Calculated properties

At the HSE06+D3 level, hafnium monosilicide (HfSi) (F-43m) (remark: without LO-TO splitting) shows a highest-frequency Γ mode without LO–TO splitting of 318 cm⁻¹.
According to GGA-PBEsol, Ni2Sn3 (P63/mmc) (remark: without LO-TO splitting) has a highest-frequency Γ mode without LO–TO splitting of 218 cm⁻¹.
According to r²SCAN, Pt7Ni2 (P-31m) (remark: without LO-TO splitting) has a highest-frequency Γ mode without LO–TO splitting of 202 cm⁻¹.
According to GGA-PBEsol, Ga2NSb (P3m1) (at a pressure of 15 GPa) (remark: without LO-TO splitting) has a highest-frequency Γ mode without LO–TO splitting of 626 cm⁻¹.
At the r²SCAN level, GdTiGe (I4/mmm) (remark: without LO-TO splitting) shows a highest-frequency Γ mode without LO–TO splitting of 250 cm⁻¹.
According to GGA-PBEsol, Ca6Al2N (C2/m) (remark: without LO-TO splitting) has a highest-frequency Γ mode without LO–TO splitting of 387 cm⁻¹.
According to PET-OMat-S (machine-learned potential), Ni2AgCu3 (P4/mmm) (remark: without LO-TO splitting) has a highest-frequency Γ mode without LO–TO splitting of 266 cm⁻¹.
At the PET-OMat-S (machine-learned potential) level, Cs2MgSnP2 (P-4m2) (remark: without LO-TO splitting) shows a highest-frequency Γ mode without LO–TO splitting of 245 cm⁻¹.
At the r²SCAN level, SrLaTa2O3N3 (P1) (remark: without LO-TO splitting) shows a highest-frequency Γ mode without LO–TO splitting of 946 cm⁻¹.
According to HISS, La2NiInC (P4/mmm) (remark: without LO-TO splitting) has a highest-frequency Γ mode without LO–TO splitting of 759 cm⁻¹.
According to r2SCAN, harmonic, YAG garnet (remark: without LO-TO splitting) has a highest-frequency Γ mode without LO–TO splitting of 868 cm⁻¹. In the lab, Y3Al5O12 (Ia-3d) shows a highest zone-centre phonon of 857 cm⁻¹ (garnet, powder, 300 K, Raman spectroscopy).
At the EAM (force field) level, Ti4PdCu (I422) (remark: without LO-TO splitting) shows a highest-frequency Γ mode without LO–TO splitting of 303 cm⁻¹.
According to PET-MAD-S 1.6+D3(BJ) (machine-learned potential), Na2MgTiS4 (I-42m) (remark: without LO-TO splitting) has a highest-frequency Γ mode without LO–TO splitting of 423 cm⁻¹.
According to PET-OMat-S (machine-learned potential), Li4ZnN2 (R-3m) (remark: without LO-TO splitting) has a highest-frequency Γ mode without LO–TO splitting of 696 cm⁻¹.
At the HSE level, ordered Ti0.5Zr0.5NbSi (I4mm) (remark: without LO-TO splitting) shows a highest-frequency Γ mode without LO–TO splitting of 399 cm⁻¹.
According to GGA-PBEsol, In5GaP4Sb2 (C222) (remark: without LO-TO splitting) has a highest-frequency Γ mode without LO–TO splitting of 322 cm⁻¹.
According to PET-OMAD-S (machine-learned potential), Ta2AlC MAX phase ((10-10)-plane biaxial strain: -2.4%) (remark: without LO-TO splitting) has a highest-frequency Γ mode without LO–TO splitting of 710 cm⁻¹.
At the GGA-PBEsol level, GeSi2C3 (P3m1) (remark: without LO-TO splitting) shows a highest-frequency Γ mode without LO–TO splitting of 903 cm⁻¹.
At the GGA-PBEsol level, LaNiGa5 (P4/mmm) (remark: without LO-TO splitting) shows a highest-frequency Γ mode without LO–TO splitting of 220 cm⁻¹.
At the MACE-MPA-0 (machine-learned potential) level, Sn7S2Se2Te3 (R-3m) (remark: without LO-TO splitting) shows a highest-frequency Γ mode without LO–TO splitting of 206 cm⁻¹.
According to r²SCAN, CdHgS2 (R3m) (remark: without LO-TO splitting) has a highest-frequency Γ mode without LO–TO splitting of 291 cm⁻¹.
According to r²SCAN, Sr5Ag2F12 (C2/m) (remark: has imaginary modes; without LO-TO splitting) has a highest-frequency Γ mode without LO–TO splitting of 385 cm⁻¹.
According to vdW-DF-C09, MgCdInBi (Pmmm) (under uniaxial strain of -2.4% in the [001] direction) (remark: doubtful: the differences between the cells may be largely numerical noise or rounding; without LO-TO splitting) has a highest-frequency Γ mode without LO–TO splitting of 180 cm⁻¹.
According to r²SCAN, AlB2N2P (I-4m2) (under uniaxial strain of +1.5% in the [110] direction) (remark: without LO-TO splitting) has a highest-frequency Γ mode without LO–TO splitting of 949 cm⁻¹.
At the r²SCAN level, Al2HfO5 (Cmcm) (remark: without LO-TO splitting) shows a highest-frequency Γ mode without LO–TO splitting of 865 cm⁻¹.
At the r2SCAN+D3(BJ) level, ordered GaTeBr0.5I0.5 (Cm) (in the Al2Te2BrI lattice) (remark: without LO-TO splitting) shows a highest-frequency Γ mode without LO–TO splitting of 289 cm⁻¹.
At the MACE-MPA-0 (machine-learned potential) level, Ce2IrRh5B2 (I4/mmm) (remark: without LO-TO splitting) shows a highest-frequency Γ mode without LO–TO splitting of 593 cm⁻¹.
According to r²SCAN, ZnGeAsP (I212121) (remark: without LO-TO splitting) has a highest-frequency Γ mode without LO–TO splitting of 361 cm⁻¹.
At the HSE level, NiAuSn4 (P4/mmm) (remark: without LO-TO splitting) shows a highest-frequency Γ mode without LO–TO splitting of 163 cm⁻¹.
According to GGA-PBEsol, TaMo7 (I4/mmm) (remark: without LO-TO splitting) has a highest-frequency Γ mode without LO–TO splitting of 247 cm⁻¹.
At the r²SCAN level, AuGaTe2 (I-42d) (remark: without LO-TO splitting) shows a highest-frequency Γ mode without LO–TO splitting of 199 cm⁻¹.
At the SevenNet-0+D3(BJ) (machine-learned potential) level, C5H8N4O4 (Cc) (at a pressure of 6 GPa) (remark: doubtful: it relaxed to a cell whose proportions differ from the given one's by over 8%; without LO-TO splitting) shows a highest-frequency Γ mode without LO–TO splitting of 3414 cm⁻¹.